La4Ba3Ge13(010) surface (Cmcm, orthorhombic) was studied in r²SCAN, where its workfunction equals 1.8 eV.
Within PET-OMat-S (machine-learned potential), ZnBeTe2 (P-4m2, tetragonal) ([110] axis strained uniaxially by -1.6%) is found to have a mean phonon thermal conductivity κph at a temperature of 300 K of 17.51 W/mK, a κ_lat ⊥ c at 300 K of 18.64 W/mK, a lattice contribution to the c-axis thermal conductivity at 300 K of 15.23 W/mK and an orientation-averaged phonon thermal conductivity at 300 K for isotopically pure material of 19.00 W/mK.
calcium oxide (CaO) (Pm-3m, cubic) was studied in r²SCAN, where its E_form equals -2.7 eV atom⁻¹. Experimentally, CaO (Fm-3m) has a formation enthalpy of -635 kJ/mol (298 K, Kubaschewski thermochemical tables).
Within r²SCAN, Zn4CuBa (C2/m, monoclinic) is found to have an imaginary part of the interband dielectric function at 0.5 eV of 78, an imaginary part of the interband dielectric function at 0.75 eV of 45, an imaginary part of the interband dielectric function at 1 eV of 35, an imaginary part of the interband dielectric function at 1.25 eV of 31, an imaginary part of the interband dielectric function at 1.5 eV of 23 and an imaginary part of the interband dielectric function at 2 eV of 20.